Computed values

formula & space group & case & theory & cell volume per atom [Å^3/atom] & measured \\
\hline
NaCaF3 & Cmcm & no spin & r²SCAN+rVV10 & 13.6 & - \\
O6SnSr2Zr & P4/mmm & at a pressure of 2.5 GPa & rigid-ion Morse (force field) & 13.7 & - \\
BaAuSb & P63/mmc & - & PET-OMAD-S (machine-learned potential) & 30.1 & volume = 30.23 Å³/atom (diffraction) \\
BeCdSSe & P3m1 & -2.4% biaxial strain in the (0001) plane & PET-OMat-S (machine-learned potential) & 20.7 & - \\
K2MgF4 & I4/mmm & - & r²SCAN0 & 14.5 & - \\
B2 BrCs & - & - & PET-OMAD-S (machine-learned potential) & 38.1 & - \\
BC2V3 & P-3m1 & - & r²SCAN & 9.1 & - \\
C2InLiO6 & C2/c & - & HSE & 10.8 & - \\